alpha-PbO2-type GeO2, +1.8% shear deformation between [001] and [010] by WC → calculated electronic band gap 2.1 eV; vs measured: unstrained GeO2 (rutile, P42/mnm): band gap = 4.68 eV (10 K, optical absorption)
orthorhombic Ga8Ag3Ba3 (Immm, No. 71) by r2SCAN meta-GGA → ρλ along the worst axis 26.7 ×10⁻¹⁶ Ω m²
Zn3Al2Te6 (R3) by r²SCAN+rVV10 → formation energy per atom -0.5 eV/atom
Tutton salt Cs2Mn(SO4)2·6H2O, (010)-oriented surface, terminated by O over OH, from the bulk band edges by HSE06 hybrid DFT → surface ionization potential (IP) 6.5 eV